[DFT-PBEsol] hexagonal CeRhIn in P6̄2m, +1.5% equibiaxial strain in (0001), other strain components zero: electronic DOS in a window of about ±0.2 eV centered on the Fermi energy = 1.675 states/eV per atom, elastic strain energy = 6.130 meV/atom, average in-plane stress (tensile positive) = 3.319 GPa
[DFT-PBEsol] Na in Im-3m, -2.25% biaxial strain in the (111) plane: electronic DOS in a window of about ±0.2 eV centered on the Fermi energy = 0.452 states/eV per atom, ⟨vF⟩ = 10.75 10⁵ m/s, unscreened plasma energy averaged over polarisation directions = 6.109 eV, basal-plane Drude plasma energy ħω_p = 6.114 eV, intraband plasma energy for polarisation parallel to the c axis = 6.100 eV, mean ρ0 × λ over crystal directions = 13.70 10⁻¹⁶ Ω m²; vs expt.: unstrained Na (Im-3m): plasma energy = 5.91 eV (from optical plasma edge, core polarisation neglected), plasma energy = 5.7 eV (by fitting optical data); unstrained Na (bcc, Im-3m): plasma energy = 5.71 eV (optical)
[optB88-vdW] zinc-blende MnTe (remark: not the ground state): electronic DOS in a window of about ±0.2 eV centered on the Fermi energy = 0.658 states/eV per atom, ⟨vF⟩ = 1.700 10⁵ m/s, near-EF spin polarization = -62.90 %, maximum site-projected spin moment = 4.277 μB; vs expt.: MnTe (hexagonal NiAs type, P63/mmc): ordered moment = 4.8 μB (for Mn, neutron diffraction)
[BEEF-vdW] SrMg4Sc in F-43m, +2.4% uniaxial strain along [110]: electronic DOS in a window of about ±0.2 eV centered on the Fermi energy = 0.878 states/eV per atom, elastic strain energy = 2.611 meV/atom, σ_uniaxial (tensile > 0) = 1.204 GPa
[DFT-PBEsol] trigonal Ag₂SnH₆ in P3̄m1: electronic DOS in a window of about ±0.2 eV centered on the Fermi energy = 0.113 states/eV per atom
[r2SCAN+SOC] orthorhombic Sc₂ZrN₃ in Immm: electronic DOS in a window of about ±0.2 eV centered on the Fermi energy = 0.187 states/eV per atom
[DFT-r2SCAN] cubic Y₃ScO in Pm3̄m: electronic DOS in a window of about ±0.2 eV centered on the Fermi energy = 1.221 states/eV per atom, unscreened plasma energy averaged over polarisation directions = 3.541 eV, mean ρ0 × λ over crystal directions = 11.21 10⁻¹⁶ Ω m²
[HISS] tetragonal Ti₃InAl₂ in P4/mmm: electronic DOS in a window of about ±0.2 eV centered on the Fermi energy = 0.445 states/eV per atom
[v2-sregTM] trigonal Hf₃S₄Te₂ in P3m1: electronic DOS in a window of about ±0.2 eV centered on the Fermi energy = 0.226 states/eV per atom
[rVV10] ErHCl, atomically thin sheet, parallel-stacked bilayer, Cl on top of H: electronic DOS in a window of about ±0.2 eV centered on the Fermi energy = 2.434 states/eV per atom, near-EF spin polarization = -93.78 %, maximum site-projected spin moment = 2.540 μB, binding energy per unit area between the two layers = 0.264 J m⁻²
[DFT-HSE06] tetragonal Ti₂Co in I4/mmm: electronic DOS in a window of about ±0.2 eV centered on the Fermi energy = 0.550 states/eV per atom, near-EF spin polarization = 13.94 %, maximum site-projected spin moment = 1.659 μB
[WC] hexagonal MgYCu₂ in P6₃/mmc, external pressure of 20 GPa: electronic DOS in a window of about ±0.2 eV centered on the Fermi energy = 0.691 states/eV per atom
[DFT-HSE06] hexagonal Hf₂ZrRuN₄ in P6̄m2: electronic DOS in a window of about ±0.2 eV centered on the Fermi energy = 0.340 states/eV per atom
[MS-B86bl] NbMoN in P4/nmm: electronic DOS in a window of about ±0.2 eV centered on the Fermi energy = 0.294 states/eV per atom
[DFT-PBEsol] tetragonal Ti₄CoGe₃(101) in I4/mcm, thickness t = 8.8 Å: electronic DOS in a window of about ±0.2 eV centered on the Fermi energy = 1.033 states/eV per atom
[DFT-r2SCAN] tetragonal WGe₂ in I4/mmm, -0.75% [100] uniaxial strain: electronic DOS in a window of about ±0.2 eV centered on the Fermi energy = 0.215 states/eV per atom, ⟨vF⟩ = 4.670 10⁵ m/s, elastic strain energy = 0.826 meV/atom, σ_uniaxial (tensile > 0) = -2.291 GPa
[DFT-HSE06] L10 VIr in P4/mmm, ε_biax = +0.5% in the (100) plane: electronic DOS in a window of about ±0.2 eV centered on the Fermi energy = 0.763 states/eV per atom, ⟨vF⟩ = 5.898 10⁵ m/s, elastic strain energy = 1.230 meV/atom, average in-plane stress (tensile positive) = 2.882 GPa
[SCAN+rVV10] orthorhombic Sr₂Au₃Ag₄ in Fmmm, +1.5% [001] uniaxial strain: electronic DOS in a window of about ±0.2 eV centered on the Fermi energy = 0.328 states/eV per atom
[AM05] orthorhombic Hf₂MnVPt₄ in Cmmm, with the lattice vectors of Mo₂MnVPt₄: electronic DOS in a window of about ±0.2 eV centered on the Fermi energy = 0.768 states/eV per atom, near-EF spin polarization = -17.17 %, maximum site-projected spin moment = 2.926 μB
[DFT-PBEsol] tetragonal UIrGa₅ in P4/mmm, +0.5% [100] uniaxial strain: electronic DOS in a window of about ±0.2 eV centered on the Fermi energy = 0.585 states/eV per atom, elastic strain energy = 0.280 meV/atom, σ_uniaxial (tensile > 0) = 1.058 GPa
[PBEsol+D3] Au2SnSb in P4/mmm, -1.6% uniaxial strain along [110]: electronic DOS in a window of about ±0.2 eV centered on the Fermi energy = 0.442 states/eV per atom, ⟨vF⟩ = 11.51 10⁵ m/s
[optB88-vdW] rhombohedral ordered Mg₀.₄Cd₀.₆Te in R3̄m: electronic DOS in a window of about ±0.2 eV centered on the Fermi energy = 0.355 states/eV per atom
[DFT-HSE06] monoclinic Sn₂Si₃C₃ in Pm, ε_biax = -0.5% in the (100) plane: electronic DOS in a window of about ±0.2 eV centered on the Fermi energy = 0.159 states/eV per atom, elastic strain energy = 0.545 meV/atom, average in-plane stress (tensile positive) = -1.059 GPa
[DFT-r2SCAN] Ti3Mo4 in I4/mmm, at 5 GPa: electronic DOS in a window of about ±0.2 eV centered on the Fermi energy = 0.984 states/eV per atom